{"formula": "B1 zinc selenide", "case": "+2% (001) biaxial strain", "xc": "LDA", "remark": "without LO-TO splitting", "highest optical phonon frequency at Γ [1/cm]": 128, "measured": "unstrained ZnSe (zinc blende, F-43m): highest zone-centre phonon = 205 cm⁻¹ (powder, 300 K, Raman scattering)"}
{"formula": "Zn2Sc", "sg": "P-3m1, no. 164", "xc": "HSE06", "calculated bandgap [eV]": 0.00}
{"formula": "MoLaN2", "sg": "P4/mmm, no. 123", "xc": "r2SCAN", "cell volume per atom [Å3/atom]": 14.4}
{"formula": "NaCl-type scandium antimonide", "xc": "optB86b-vdW", "cell volume per atom [Å3/atom]": 25.0, "measured": "volume = 24.87 Å³/atom (diffraction)"}
{"formula": "Rb2Sc(IO3)6", "sg": "R-3", "xc": "r2SCAN", "average Bader volume per Rb atom [Å³]": 25.1, "average Bader volume per Sc atom [Å³]": 8.3, "average Bader volume per I atom [Å³]": 16.8, "average Bader volume per O atom [Å³]": 15.9}
{"formula": "MgCu2SiTe3S", "sg": "Cm, no. 8", "case": "point defect F_S", "xc": "HSE06", "(1+/1−) level relative to the valence band maximum [eV]": 0.90, "(1+/1−) level's depth below the conduction band minimum [eV]": 0.82}
{"formula": "tetragonal InGaAs2(112) [zincblende (110)]/monoclinic Pb2O3(10-1)", "xc": "r2SCAN+rVV10 with HSE06 band edges", "valence band offset of InGaAs2 with respect to Pb2O3 [eV]": 1.53, "conduction band offset of InGaAs2 with respect to Pb2O3 [eV]": 0.10}
{"formula": "Zn2CdCa2Se5", "sg": "I-4m2, no. 119", "xc": "r2SCAN+rVV10", "ρ_calc [g cm⁻³]": 4.24, "energy relative to competing phases [meV atom⁻¹]": 189, "cohesive energy (E_coh) [eV per atom]": 3.48}
{"formula": "Cu2BeSiS4", "sg": "I-42m", "xc": "r2SCAN + spin-orbit coupling", "ratio of a-axis electrical conductivity to relaxation time at 900 K without doping [×10¹⁸ per Ω m s]": 0.00015, "relaxation-time-normalized electrical conductivity of the undoped crystal parallel to the c axis at 900 K [×10¹⁸ per Ω m s]": 7.3e-05}
{"formula": "HfRh deposited on GaN(10-10)", "xc": "r2SCAN", "γ_int [J/m²]": -0.23}
{"formula": "TaAlPb2O6", "sg": "Pmm2, no. 25", "xc": "r2SCAN", "length of lattice vector a [Å]": 3.954, "lattice parameter b [Å]": 7.836, "c-axis length [Å]": 3.954, "ρ_calc [g cm⁻³]": 9.738, "average nearest-neighbor distance [Å]": 2.080}
{"formula": "Ga2MgSe2S2", "sg": "C2, no. 5", "xc": "LDA", "formation enthalpy [eV per atom]": -0.93}
{"formula": "Ga3PdMg2", "sg": "P63/mmc, no. 194", "xc": "r2SCAN", "4d-projected electron count per Pd site in the occupied bands": 9.3, "EF-referenced center of mass of the occupied Pd 4d partial DOS [eV]": -3.97, "4s-projected electron count per Ga site in the occupied bands": 1.1, "EF-referenced center of mass of the occupied Ga 4s partial DOS [eV]": -7.00, "4p-projected electron count per Ga site in the occupied bands": 2.7, "EF-referenced center of mass of the occupied Ga 4p partial DOS [eV]": -3.91}
{"formula": "Mg6SnO8", "sg": "Fm-3m", "case": "neutral O vacancy, site 24e at 0.24 0 0, O-rich", "xc": "r2SCAN", "unrelaxed E_form [eV]": 6.13, "change in total magnetic moment [μB]": 0.0}
{"formula": "Zn2Ni9Ti", "sg": "P4/mmm, no. 123", "xc": "r2SCAN + spin-orbit coupling", "m_orb(Ti) for M ∥ c [μB]": -0.003, "titanium orbital moment m_orb for S ∥ a [μB]": -0.003}
{"formula": "BiIn2Pd8", "sg": "P4/mmm, no. 123", "xc": "r2SCAN", "ρλ along the worst axis [×10⁻¹⁶ Ω m²]": 22.6}